Calculated properties

According to DFT (PBE), CaCoSi (P4/nmm) has a D_calc of 3.73 g cm⁻³, a formation energy with respect to competing phases of -9 meV per atom, a cohesive energy per atom of 4.36 eV per atom and a N(E_F) of 0.61 per eV per atom.
At the DFT (PBEsol) level, Ta3NbC4 (P4/mmm) shows a compression modulus of 339 GPa.
According to DFT (r2SCAN), Mg3N2 (P63/mmc) has a net magnetization of 0.00 Bohr magnetons per atom.
According to rigid-ion Morse (force field), MgO (-3.6% biaxial strain in the (111) plane, other dimensions held) has an energy difference ΔE with respect to the unstrained lattice of 34.73 meV per atom and an average in-plane normal stress (+ tensile, − compressive) of -17.69 GPa.
In the lab, La (Fm-3m) shows a bulk modulus of 24.8 GPa (fcc). At the DFT (PBEsol) level, fcc La (Fm-3m) shows a compression modulus of 27 GPa.
According to DFT (r2SCAN), LuUCN (P4/mmm) has a max. atomic moment of 1.05 μ_B, a saturation magnetisation μ_0M_s of 0.00 T, an absolute DOS spin polarization at E_F of 0.0 % and an energy by which FM order is favored over the best competing order of -41 meV per magnetic atom.
At the r2SCAN, of the electrons alone, at long wavelengths level, Mg4As2Se (R-3m) shows a birefringence magnitude of 0.074 and a refractive index (RI) of 2.778.
At the DFT (r2SCAN) level, Y2MnIrO6 (P21/c) shows an average volume per atom of 11.4 Å³/atom.
According to r2SCAN+rVV10, K2LiCuTe2 (P-4m2) has a D_calc of 4.06 g cm⁻³, a formation energy with respect to competing phases of 35 meV per atom and a cohesive energy per atom of 3.04 eV per atom.
According to DFT (r2SCAN), CuMg2SbS4 (R3m) has an electronic dielectric constant of 9.19.
In the lab, PdTe (NiAs-type hexagonal, P63/mmc) at ambient pressure shows a resistivity of 61.7 μΩ cm (single crystal, 300 K, four-probe resistivity). At the DFT (PBEsol) level, kotulskite (PdTe) (P63/mmc) (at 1 GPa) shows an electron-phonon resistivity at 300 K of 21.2 μΩ·cm.
Experiment gives KCl (Fm-3m) a volume of 30.94 Å³/atom (diffraction). At the WC level, KCl shows an average volume per atom of 30.8 Å³/atom.
In the lab, TiO2 (P42/mnm) shows a smallest direct gap of 3.2 eV (rutile). At the PBEsol0 level, rutile (TiO2) shows a calculated minimum vertical band gap of 4.037 eV.
According to DFT (r2SCAN), NaRa2Pt2 (R-3m) has a D_calc of 7.41 g cm⁻³, a formation energy with respect to competing phases of 199 meV per atom, a cohesive energy per atom of 3.48 eV per atom and a N(E_F) of 0.40 per eV per atom.
According to PET-OMAD-S (machine-learned potential), PbFBr (P4/nmm) has a Voigt–Reuss–Hill shear modulus of 16.57 GPa, an E_VRH of 44.03 GPa, an elastic constant C11 of 73.40 GPa, an elastic constant C12 of 40.09 GPa, an elastic constant C13 of 35.61 GPa and an elastic constant C33 of 41.25 GPa.
According to G0W0 with the Bethe-Salpeter equation (from r2SCAN), Ba(NH2)2 (C2/m) has a calculated E_g^opt (G0W0+BSE) of 4.10 eV, a lowest direct exciton energy (G0W0+BSE) of 4.10 eV and a calculated exciton binding energy included in the optical gap of 0.57 eV.
According to r2SCAN+rVV10, TiSe3 (P21/m) (no spin) has an average volume per atom of 21.8 Å³/atom.
According to hybrid DFT (HSE06), Sr(OCN)2 (Fdd2) has a calculated E_g^dir of 6.43 eV.
Experiment gives YB6 (CaB6 type, Pm-3m) at ambient pressure a resistivity of 41 μΩ cm. According to DFT (r2SCAN), YB6 (Pm-3m) (at 5 GPa) (remark: doubtful) has an electron-phonon resistivity at 300 K of 38.4 μΩ·cm.
At the hybrid DFT (HSE06) level, Be2Al2O5 (C2221) shows a calculated E_g^dir of 8.11 eV.
According to DFT (PBE), ReGa2Ge (P42/mnm) has a D_calc of 8.79 g cm⁻³ and a cohesive energy per atom of 4.28 eV per atom.
According to DFT (r2SCAN), RbTlO(CO3) (P-6) has an average volume per atom of 15.2 Å³/atom.
According to constrained RPA (on r2SCAN's bands without spin), VOBr2 (Imm2) (bands: r2scan) has a cRPA Hubbard U for the frontier d bands of 2.8 eV, a U/W for the frontier d manifold in the constrained random-phase approximation of 4.04 and a ratio of the intersite electron-transfer energy cost to the hopping-induced orbital broadening of 3.17.
According to DFT (PBEsol), Cu3ZrZn2 (P-3m1) has a near-Fermi-level density of states (DOS, window half-width ≈ 0.4 eV) of 0.543 states/eV per atom.
According to hybrid DFT (HSE06), KTl3F6 (R-3) has an average volume per atom of 20.3 Å³/atom.
When K (Im-3m) is measured, the volume is 75.62 Å³/atom (diffraction). At the DFT (LDA) level, hexagonal close-packed K shows an average volume per atom of 62.7 Å³/atom.
At the DFT (r2SCAN) level, K3Y(BO3)2 (Pnnm) shows a calculated band gap E_g of 3.75 eV.
At the r2SCAN+rVV10 level, substitutional In on the Pb site (site 6 of 6) in Pb6SSe3Te2 (P3m1) (1 in 18) (remark: doubtful) shows a total magnetization of the cell of 0.962 μ_B.
At the r2SCAN+rVV10 level, Ti2CCl2 (R-3m) shows an average volume per atom of 15.4 Å³/atom.
At the DFT (PBE) level, WGe2Ru (Fm-3m) shows a softest optical mode frequency at q = 0 (negative if unstable) of 68.25 cm^-1.
At the r2SCAN+U level, LiV2O4 (Imma) shows a max. atomic moment of 1.38 μ_B, a saturation magnetisation μ_0M_s of 0.50 T and an energy by which FM order is favored over the best competing order of 6.1 meV per magnetic atom.
At the revPBE level, CrB-type NbB shows a near-Fermi-level density of states (DOS, window half-width ≈ 0.2 eV) of 0.234 states/eV per atom and an average electron speed at the Fermi level of 5.975 10⁵ m/s.